Pd12PtAg3 [P4/mmm] by DFT-r2SCAN -> cell volume per atom 15 Å³ per atom
C11H18N2Sn [P-1] by r2SCAN+rVV10 -> cell volume per atom 9 Å³ per atom
Cs3HgBr6 [Cmc2_1] by r2SCAN+rVV10 -> cell volume per atom 41 Å³ per atom
MgRuIrGa [F-43m] by DFT-PBEsol -> cell volume per atom 14 Å³ per atom
Pd2AlSn [P2_1/c], uniaxial strain ε = -2.4% along [001] by DFT-r2SCAN -> cell volume per atom 17 Å³ per atom
Bi2In2Te5 [P-3m1] by vdW-DF-cx -> cell volume per atom 32 Å³ per atom
LiBaOH [P4/nmm] by DFT-PBEsol -> cell volume per atom 14 Å³ per atom
IrCoRhAl4 [Amm2], ε_biax = +2% in the (001) plane by BEEF-vdW -> cell volume per atom 15 Å³ per atom
As8Se3 [R-3m] by r2SCAN+rVV10 -> cell volume per atom 23 Å³ per atom
Rh5Co [P2/m], FM configuration by DFT (LDA) (remark: doubtful) -> cell volume per atom 13 Å³ per atom
LuFe4Al8 [I4/mmm] by DFT-r2SCAN -> cell volume per atom 14 Å³ per atom [measured: volume = 14.77 Å³/atom (diffraction)]
Cs2PdBrCl5 [I4mm] by r2SCAN+rVV10 -> cell volume per atom 29 Å³ per atom
chalcopyrite CdSnAs2 [I-42d], no spin by r2SCAN+rVV10 -> cell volume per atom 28 Å³ per atom
La2Co3RuSi4 [P-4m2] by DFT-r2SCAN -> cell volume per atom 17 Å³ per atom
CuScTe2 [P2/m] by r2SCAN+rVV10 -> cell volume per atom 25 Å³ per atom
KUO2(CO3) [P63/mmc] by r2SCAN+U -> cell volume per atom 14 Å³ per atom
YZnGa [P6_3mc], at 4 GPa by DFT-HSE06 -> cell volume per atom 19 Å³ per atom
Ta2W3C2N3 [Amm2] by PET-MAD-S 1.6 (machine-learned potential) -> cell volume per atom 11 Å³ per atom
RhPd [I4_1/amd] by DFT-PBEsol -> cell volume per atom 14 Å³ per atom
CsAu3In4 [P4/mmm] by DFT-r2SCAN -> cell volume per atom 27 Å³ per atom
Cd3HgSe2Te2 [P3m1] by AM05 -> cell volume per atom 32 Å³ per atom
ScHf2InN [P4/mmm] by DFT-r2SCAN -> cell volume per atom 18 Å³ per atom
Re3Si [Pm-3n] by TM -> cell volume per atom 14 Å³ per atom
CsTl3Br8 [P-3m1] by r2SCAN+rVV10 -> cell volume per atom 48 Å³ per atom